Computed values

Compound & Symmetry & Theory & Bulk modulus [GPa] & measured \\
\hline
tetragonal RbPtGa$_6$ & #123 & DFT (r2SCAN) & 62 & - \\
beta-Ag$_2$Te & #14 & r²SCAN+rVV10 & 66 & bulk modulus = 66.48 GPa (monoclinic beta-Ag2Te, powder, 300 K, high-pressure XRD) \\